Computed values

hexagonal close-packed Y / PET-OMAD-S (machine-learned potential) / lowest optical phonon at the zone centre (negative if imaginary): 94.02 cm⁻¹ / mean linear thermal expansion coefficient at 300 K: 6.593 10⁻⁶/K / mean Grüneisen parameter at 300 K: 0.551 / heat capacity at constant pressure at 300 K: 24.54 J/(mol K) / entropy at 298.15 K: 44.93 J/(mol K); vs lab value: linear thermal expansion coefficient = 10.6 10⁻⁶/K (polycrystal, 295 K, CRC Handbook value), Grüneisen parameter = 1, heat capacity = 26.5 J/(mol K) (298.15 K, evaluated compilation), standard entropy = 10.62 cal/(mol K) (SOL-A, 298 K)
Sr4Ni11O25 [P-1, No. 2], element: Ni / a learned potential, harmonic, on a structure that the potential relaxed and DFT didn't / ratio of the lowest phonon gap's upper edge to its lower (1 if there is no gap) by a learned potential: 1.04 / zero-point energy by a learned potential: 77.0 meV per atom / vibrational entropy at 298 K by a learned potential: 628 J/(mol K) / mean frequency of Ni's vibrations by a learned potential: 352 cm⁻¹